- K3AlAs2 [P-1]: r2SCAN+rVV10 energy above hull 0.0 meV/atom, cohesive energy 2.77 eV/atom, density 2.64 g/cm³
- Mg₂Si₂As₃P [C2], arsenic vacancy, Wyck. 2a, frac. coords. 0 0.7 0: r2SCAN with HSE06 band edges unpaired electrons (charge +3) 0.00, unpaired electrons (charge +2) 1, unpaired electrons (charge +1) 0.00, unpaired electrons (charge 0) 1, unpaired electrons (charge -1) 0.00
- ordered CdSe₀.₇₅Te₀.₂₅ [Cm]: mBJ mean electron effective mass 0.17 m_e
- NiPdPtAu [P4mm]: r2SCAN volume 14.7 Å³/atom
- LaInGa2 [P4/mmm]: r2SCAN field gradient Vzz (La) -4.04 ×10²¹ V/m², field gradient's asymmetry (La) 0.00, quadrupole coupling size (La) 20.1 MHz, highest NQR line (La) 4.32 MHz, field gradient Vzz (In) 10.5 ×10²¹ V/m², field gradient's asymmetry (In) 0.00
- TlAcTe₂ [R3̄m]: r2SCAN+rVV10 field gradient Vzz (Tl) -1.39 ×10²¹ V/m², field gradient's asymmetry (Tl) 0.00, field gradient Vzz (Ac) 3.15 ×10²¹ V/m², field gradient's asymmetry (Ac) 0.00, field gradient Vzz (Te) 2.21 ×10²¹ V/m², field gradient's asymmetry (Te) 0.00
- LaAuZnAl₂ [I4̄m2]: r2SCAN volume 20.6 Å³/atom
- MnSbSe₂Br [Pnma]: r2SCAN+rVV10 elastic constant (C11) 59.5 GPa, elastic constant (C12) 28.8 GPa, elastic constant (C13) 21.2 GPa, elastic constant (C22) 82.7 GPa, elastic constant (C23) 27.0 GPa, elastic constant (C33) 52.2 GPa
- Ti₂TaRu₆Al₃ [P3̄m1], neutral ruthenium vacancy (next to 4 Al and 4 Ti), calculated in a cell of 36 atoms: r2SCAN density of states within about 0.4 eV of the Fermi level 0.558 states/eV per atom
- Nb₂VSe₆ [P1̄]: r2SCAN+rVV10 field gradient Vzz (Nb) -6.16 ×10²¹ V/m², field gradient's asymmetry (Nb) 0.26, quadrupole coupling size (Nb) 47.7 MHz, highest NQR line (Nb) 7.90 MHz, field gradient Vzz (V) -2.51 ×10²¹ V/m², field gradient's asymmetry (V) 0.76
- ThTa₂O₇ [C2/m]: r2SCAN density 9.37 g/cm³, energy above competing phases -18 meV/atom, cohesive energy 7.61 eV/atom
- NaGdZn₆Ni₁₂O₃₂ [Cm]: r2SCAN+U density 5.73 g/cm³, energy above competing phases 104 meV/atom
- Na2CdUSe4 [P2/m]: r2SCAN+rVV10 formation energy -1.30 eV/atom
- Co2In3 [P-3m1], neutral In vacancy (11-fold site), 30-atom cell: PBEsol+DMFT largest lasting moment of a d shell in the paramagnet 0.874 μB, largest instantaneous moment of a d shell 1.589 μB
- Pd₂B [Pnnm]: r2SCAN lattice constant a 4.718 Å, lattice constant b 5.134 Å, lattice constant c 3.154 Å, density 9.721 g/cm³, mean distance to the nearest neighbour 2.112 Å, shortest distance from Pd to its first shell of neighbours 2.112 Å; vs expt.: a = 4.692, b = 5.127, c = 3.11 Å (diffraction, on the paper's own axes), density = 9.93 g/cm³ (orthorhombic, theoretical density from lattice)
- K2Ga2Sb2O7 [P-3m1]: r2SCAN shear modulus 22 GPa, Young's modulus 57 GPa